First-principles data

DFT (r2SCAN) run on Ga3Co [P42/mnm, tetragonal] finished: ZPE-induced relative change in equilibrium volume = 0.46 % of volume, equilibrium volume at 300 K = 15.44 Å³/atom, density at 300 K = 7.21 g cm⁻³, static bulk modulus B_0 = 111 GPa, volumetric elastic modulus at 0 K = 109 GPa, volumetric elastic modulus at 300 K = 106 GPa [experimental value: volume 15.64 Å³/atom (diffraction)]
DFT (r2SCAN) run on MnZrP [Pnma, orthorhombic] finished: ZPE-induced relative change in equilibrium volume = 0.59 % of volume, equilibrium volume at 300 K = 14.98 Å³/atom, density at 300 K = 6.54 g cm⁻³, static bulk modulus B_0 = 149 GPa, volumetric elastic modulus at 0 K = 144 GPa, volumetric elastic modulus at 300 K = 140 GPa